Within DFT-r2SCAN, LuCo$_2$Ge$_2$ (lutetium cobalt germanide) [#139] is found to have a V/N of 15.0 Å³/atom.

Ca$_3$RhN$_3$ (calcium rhodium nitride) [#176] was studied in DFT-PBEsol, where its V/N equals 15.9 Å³/atom.

MoO(OH)$_2$·H$_2$O [#7] was studied in r²SCAN+U+rVV10, where its V/N equals 8.0 Å³/atom.

Within DFT-PBEsol, GeSi$_3$ [#42] is found to have a V/N of 21.8 Å³/atom.

antifluorite Li$_2$O (biaxially strained by -2% in the (001) plane) was studied in DFT-PBE, where its V/N equals 8.2 Å³/atom. Measurements on unstrained Li2O (Fm-3m) find a volume of 8.23 Å³/atom (diffraction).

Within r²SCAN+D4, HfSe$_3$ (hafnium selenide) [#11] is found to have a V/N of 23.9 Å³/atom.

Within DFT-r2SCAN, TiO2 [Pnma] is found to have a V/N of 16.7 Å³/atom. As measured, TiO2 (P42/mnm) has a volume of 10.41 Å³/atom (diffraction).

Within DFT-r2SCAN, Ba$_2$PbBrCl$_5$ [#8] is found to have a V/N of 32.6 Å³/atom.

Within r²SCAN+U+rVV10, Tl3Ni2MnCl9 [R3m] is found to have a V/N of 23.8 Å³/atom.

Within r²SCAN+rVV10, Sn$_3$Se$_2$S$_4$ [#12] is found to have a V/N of 24.2 Å³/atom.

SbAsO$_3$ [#160] was studied in DFT-HSE06, where its V/N equals 22.0 Å³/atom. In the lab, SbAsO3 (P21/c) shows a volume of 16.33 Å³/atom (diffraction).

Within DFT-r2SCAN, KMnSb$_2$ (potassium manganese antimonide) [#129] is found to have a V/N of 31.1 Å³/atom.

Within r²SCAN+U, Cr$_2$O$_5$ (chromium oxide) [#15] is found to have a V/N of 12.5 Å³/atom.

Within DFT-r2SCAN, K$_2$ZnF$_4$ (potassium zinc fluoride) [#227] is found to have a V/N of 17.4 Å³/atom. As measured, K2ZnF4 (I4/mmm) has a volume of 15.42 Å³/atom (diffraction).

Mg$_2$Zn$_2$Mo$_5$N$_9$ (magnesium zinc molybdenum nitride) [#156] was studied in DFT-r2SCAN, where its V/N equals 9.8 Å³/atom.

Within DFT-r2SCAN, beta-MoB$_2$ (biaxially strained by +1% in the (0001) plane) is found to have a V/N of 9.3 Å³/atom. In the lab, unstrained MoB2 (P6/mmm) shows a volume of 8.14 Å³/atom (diffraction).

Within PET-OMAD-S (machine-learned potential), rock-salt ZrN (+0.5% axial strain in the [110] direction) is found to have a V/N of 11.8 Å³/atom. Measurements on unstrained ZrN (Fm-3m) find a volume of 11.99 Å³/atom (diffraction).

Within PET-OMat-S (machine-learned potential), TiCoCu2 [P4mm] is found to have a V/N of 12.6 Å³/atom.

Within PET-OMAD-S (machine-learned potential), Mg4Te3Se [Cm] is found to have a V/N of 31.4 Å³/atom.

Zr$_5$MnTl$_3$ intermetallic [#193] was studied in DFT-r2SCAN, where its V/N equals 22.1 Å³/atom.

Within DFT-r2SCAN, NaRuP (sodium ruthenium phosphide) [#129] (without spin polarization) is found to have a V/N of 17.6 Å³/atom.

Within DFT-PBE, La4Sb2F4BrCl [Pmm2] (2 + 2 superlattice) is found to have a V/N of 23.0 Å³/atom.

Within r²SCAN+rVV10, Cs$_2$La$_2$CoS$_5$ (cesium lanthanum cobalt sulfide) [#160] is found to have a V/N of 29.2 Å³/atom.

Within r²SCAN+rVV10, Sr$_2$GaOsO$_6$ (strontium gallium osmium oxide) [#166] is found to have a V/N of 12.0 Å³/atom.